Computed values

With PET-OMat-S (machine-learned potential), we obtain for SrHfNiAs2 (I-4m2) (on the lattice of SrTiNiAs2) a lowest optical phonon at the zone centre (negative if imaginary) of 89.63 cm⁻¹.
Calculations on a neutral silver vacancy defect (Vac<sub>Ag</sub>) in tetragonal Al<sub>9</sub>Ag<sub>2</sub>Ti (P4/mmm, no. 123) (48-site supercell) with PBEsol yield a density of states within about 0.4 eV of the Fermi level of 0.411 states/eV per atom.
With r²SCAN+rVV10, we obtain for monoclinic RhLa<sub>4</sub>Se<sub>2</sub>S (P2/m, no. 10) an interband ε2 (0.5 eV) of 32, an interband ε2 (0.75 eV) of 20, an interband ε2 (1 eV) of 11, an interband ε2 (1.25 eV) of 7.3, an interband ε2 (1.5 eV) of 7.7 and an interband ε2 (2 eV) of 6.4.
With r2SCAN, we obtain for cubic HgEr (Pm-3m, no. 221) a volume of 24.4 Å³ per atom. Experiment gives HgEr (Pm-3m) a volume of 24.21 Å³/atom (diffraction).
Calculations on a RbHoO<sub>2</sub> (0001) [R-3m]/Ba<sub>2</sub>CaWO<sub>6</sub> (101) [I4/m] heterostructure with r²SCAN+rVV10 with HSE06 band edges (remark: 4f levels left out) yield a valence offset (film less substrate) of 0.02 eV and a conduction offset (film less substrate) of 0.84 eV.
Calculations on trigonal Co<sub>2</sub>Ac<sub>3</sub>LiO<sub>9</sub> (P-3m1, no. 164) with r²SCAN+U yield a quadrupole coupling size (Co) of 131 MHz and a highest NQR line (Co) of 28.0 MHz.
With r2SCAN, we obtain for cubic SnZnTi<sub>6</sub> (Pm-3, no. 200) an electrons per atom (filled shells, Sn 5p) of 3.3 and a band centre from the Fermi level (filled shells, Sn 5p) of -3.27 eV.
Calculations on tetragonal Ca<sub>3</sub>SiO<sub>5</sub> (tricalcium silicate) (P4/ncc, no. 130) with r²SCAN+U ΔSCF, scaled to measurement yield an estimated energy of Ce³⁺'s lowest 4f-5d absorption of 3.09 eV.
Calculations on triclinic Al<sub>3</sub>Ga<sub>4</sub>Zn<sub>4</sub> (P-1, no. 2) with r2SCAN yield an absorption of a small sphere in water (400 to 700 nm) of 4.2 μm²/μm³ and an absorption of a small sphere in water (700 to 1350 nm) of 1.4 μm²/μm³.
With r2SCAN, we obtain for Ti2GaC (R-3m) a lattice constant a of 3.068 Å, a lattice constant c of 20.01 Å, a density of 5.421 g/cm³ and a mean distance to the nearest neighbour of 2.286 Å.
With r2SCAN, we obtain for orthorhombic AlTa<sub>3</sub>B<sub>4</sub> (Pmmm, no. 47) a plasma frequency of 4.57 eV, a rms Fermi velocity of 4.46 ×10⁵ m/s, a resistivity times mean free path of 12.3 ×10⁻¹⁶ Ω m², a lowest plasma frequency of 3.44 eV, a highest plasma frequency of 5.27 eV and a resistivity times mean free path along best axis of 9.52 ×10⁻¹⁶ Ω m².
With r2SCAN, we obtain for rhombohedral Bi<sub>2</sub>Pt<sub>2</sub>Pd (R-3m, no. 166) a shear modulus of 28.2 GPa, a Young's modulus of 78.5 GPa, a Poisson ratio of 0.39, a density of 14.2 g/cm³, a hydrostatic bulk modulus of 120 GPa and a universal anisotropy index of 1.5.